- cubic F6SiTl2 (Fm-3m): DFT (PBE) atomic volume 18 A^3/atom
- tetragonal ordered Ge0.75Si0.25 (P-4m2), +1.5% uniaxial strain along [001]: hybrid DFT (HSE06) theoretical energy gap 0.9 eV
- monoclinic Ba2F6NaRb (P21/c): DFT (r2SCAN) net spin moment 0.0 Bohr magnetons per atom
- CsTaSeF4 (Ama2): the Bethe-Salpeter equation (on r²SCAN's bands) Bethe-Salpeter binding energy Eb of the first singlet exciton 1.400 eV, E(first bright exciton) − E(S1) 0.000 meV, energy spacing from the lowest singlet exciton (S1) to the first nondark one 0.000 meV, total oscillator strength of the lowest bright exciton 1.39 per nm³, oscillator strength of the first bright exciton along its strongest polarization direction 4.2 per nm³, ΔEST 137.7 meV
- hexagonal MoSe2Te2W (P-6m2): MACE-MPA-0+D3(BJ) (machine-learned potential) lowest optical-branch frequency at the BZ center (negative for an imaginary mode) 24.71 cm⁻¹
- B2 OsTi: DFT (PBE) atomic volume 15 A^3/atom [expt.: volume 14.61 Å³/atom (diffraction)]
- rhombohedral AlInO3 (R3m): DFT (PBEsol) (remark: doubtful) orientationally averaged effective hole mass (harmonic average) 1.460 m₀
- half-Heusler TiIrSb (F-43m): hybrid DFT (HSE06) theoretical direct gap Eg,dir 2.606 eV [expt.: smallest direct gap 2.4 eV (powder, diffuse reflectance)]
- AlNbC2 (P-6m2): PBEsol+SOC atomic volume 11 A^3/atom
- tetragonal F3HgNa (P42/mmc): DFT (r2SCAN) crystal density 4.58 g/cm³, atomisation energy per atom 2.84 eV atom⁻¹
- orthorhombic O6Sn2Zr (Cmmm): DFT (r2SCAN) E_form -2.5 eV atom⁻¹
- cubic Pb3Y (Pm-3m): DFT-LDA (remark: doubtful) electronic density of states near the Fermi level (within about 0.2 eV) 0.543 states/eV per atom, mean carrier speed at the Fermi energy 5.998 10⁵ m/s
- tetragonal CuF6KMn (I-4m2): DFT (r2SCAN) atomic volume 14 A^3/atom
- monoclinic Na2Se3Sn (Cc): hybrid DFT (HSE06) theoretical energy gap 2.1 eV
- cubic V (Im-3m), at 3 GPa: DFT (PBEsol) atomic volume 13 A^3/atom [expt.: V (Im-3m) at ambient pressure: volume 13.86 Å³/atom (diffraction)]
- monoclinic B2FeO4 (C2), double counting: following, kelvin: 600: PBEsol+DMFT at 600 K, paramagnetic largest screened local moment along one axis from paramagnetic DMFT 3.9 μB, largest instantaneous local magnetic moment along one axis from DMFT 3.89 μB
- triclinic Cl4MoO (P-1): r²SCAN+D4 crystal density 2.91 g/cm³, decomposition energy (negative if stable) -26 meV atom⁻¹
- zinc-blende CdS (F-43m): MS2 atomic volume 25 A^3/atom [expt.: volume 24.81 Å³/atom (diffraction)]
- CaSn2P2 (R-3m): DFT (r2SCAN) net spin moment 0.0 Bohr magnetons per atom
- monoclinic B2Ba3O9W (Cm): DFT (r2SCAN) crystal density 5.60 g/cm³, atomisation energy per atom 6.32 eV atom⁻¹
- In2PSBr (P3m1): r²SCAN+rVV10, averaged at 300 K average hole effective mass 1.02 m₀
- tetragonal Ca3Pd13Sb2 (P4/mmm): DFT (r2SCAN) crystal density 9.07 g/cm³, decomposition energy (negative if stable) 29 meV atom⁻¹, atomisation energy per atom 4.13 eV atom⁻¹, D(EF) 0.25 per eV per atom
- orthorhombic CuLuSrTe3 (Cmcm): r²SCAN+rVV10 theoretical direct band gap 1.11 eV
- rhombohedral ordered Ga0.5Al0.5H3 (R-3): DFT (r2SCAN) net spin moment 0.0 Bohr magnetons per atom